{"formula": "CdZnSn2Sb4", "sg": "I-4", "xc": "Boltzmann equation in r2SCAN+rVV10", "remark": "without scattering by electrons", "highest-to-lowest directional ratio of lattice thermal conductivity κl at 300 K obtained by solving the BTE with r2SCAN force constants": 1.06, "lowest directional κL at 300 K (r2SCAN, phonon BTE) [W/mK]": 6.98, "average lattice thermal conductivity at 300 K (r2SCAN+rVV10) [W/mK]": 7.27}
{"formula": "Na6H5F", "sg": "C2/m", "xc": "r2SCAN", "energy above the hull (EAH) [meV/atom]": 4, "atomisation energy per atom [eV per atom]": 2.31, "crystal density [g/cm^3]": 1.67}
{"formula": "orthorhombic Rb₅SI₂Br", "sg": "No. 63", "xc": "r2SCAN+rVV10", "EFG tensor eigenvalue Vzz for S [×10²¹ V/m²]": 1.26, "quadrupole asymmetry parameter for sulfur": 0.81, "S quadrupolar coupling magnitude [MHz]": 2.11, "highest zero-field quadrupole resonance frequency of the S nuclei [MHz]": 1.17, "EFG tensor eigenvalue Vzz for I [×10²¹ V/m²]": -3.00, "quadrupole asymmetry parameter for iodine": 0.54}
{"formula": "LaAlN2", "sg": "I-42d", "xc": "r2SCAN+rVV10", "shear modulus [GPa]": 62, "Young's modulus of elasticity [GPa]": 162}
{"formula": "rhombohedral aluminum oxide (Al₂O₃)", "sg": "No. 160", "measured": "Al2O3 (R-3c): volume 8.49 Å³/atom (diffraction)", "xc": "vdW-DF3-opt2", "atomic volume [Å³/atom]": 9.2}
{"formula": "tetragonal CaPd₂GeSi", "sg": "No. 129", "xc": "r2SCAN", "Ge quadrupolar coupling magnitude [MHz]": 47.3, "highest zero-field quadrupole resonance frequency of the Ge nuclei [MHz]": 7.89, "EFG tensor eigenvalue Vzz for Si [×10²¹ V/m²]": -1.01, "quadrupole asymmetry parameter for silicon": 0.00}
{"formula": "triclinic C₁₀H₁₂Br₂CuN₄O₂", "sg": "No. 2", "xc": "r2SCAN+rVV10", "hole effective mass at 9° from the a axis [m₀]": 1.9, "hole effective mass at 9° from the normal to the ac plane [m₀]": 4.0}
{"formula": "tetragonal Ir-Ni-Cu-Al compound IrNiCuAl₃", "sg": "No. 99", "xc": "HSE06", "remark": "without LO-TO splitting", "highest optical phonon frequency at Γ [1/cm]": 414}
{"formula": "SrAu4Sb2", "sg": "R-3m", "xc": "PBEsol", "formation energy per atom [eV per atom]": -0.33}
{"formula": "orthorhombic gallium chromium selenide (GaCrSe₃)", "sg": "No. 62", "xc": "r2SCAN", "compression modulus [GPa]": 36}
{"formula": "monoclinic La-Rh-In compound La₃Rh₄In₇", "sg": "No. 12", "xc": "r2SCAN", "⟨q_Bader⟩(La) [e]": 1.48, "⟨q_Bader⟩(Rh) [e]": -1.16, "⟨q_Bader⟩(In) [e]": 0.03}
{"formula": "GeAsTe3", "sg": "P21/m", "xc": "r2SCAN+rVV10", "net magnetization [μB/atom]": 0.00}
{"formula": "Fe2TcCl8", "sg": "C2/m", "xc": "r2SCAN+U+rVV10", "average on-site plus induced spin moment μs per Fe [μ_B]": 4, "average on-site plus induced spin moment μs per Tc [μ_B]": 3}
{"formula": "orthorhombic Zr-Ni-Zn compound ZrNiZn₂", "sg": "No. 59", "xc": "r2SCAN", "bandwidth of hyperbolic dispersion [eV]": 0.00, "mean interband ε″ (800–2500 nm)": 46}
{"formula": "tetragonal Cd₄TeSe₂S", "sg": "No. 121", "case": "vacancy on the Te sublattice (VTe)", "xc": "DD-RSH-CAM", "remark": "further charges may be stable", "trap level Et − Ev (0/+2) [eV]": 1.48, "trap depth Ec − Et (0/+2) [eV]": 0.52}
{"formula": "monoclinic Sb₂Se₃", "sg": "No. 12", "case": "no spin", "measured": "Sb2Se3 (Pnma): formation enthalpy -128 kJ/mol (at 298.15 K, by direct synthesis calorimetry)", "xc": "r2SCAN+rVV10", "formation energy per atom [eV per atom]": -0.27}